Calculated properties

Si5C (P3m1) (external pressure of 2 GPa) was studied in HSE, where its average volume per atom equals 16.4 Å3/atom.
Within r²SCAN+rVV10, PdGeS2Se (C2/m) is found to have an average volume per atom of 22.4 Å3/atom.
Ca3AlN (Pm-3m) was studied in r²SCAN+D3(BJ), where its average volume per atom equals 23.2 Å3/atom.
Within SevenNet-0+D3(BJ) (machine-learned potential), C7H5NO5 (P-1) is found to have an average volume per atom of 10.3 Å3/atom. When it is measured, the volume is 10.21 Å³/atom (298 K, diffraction).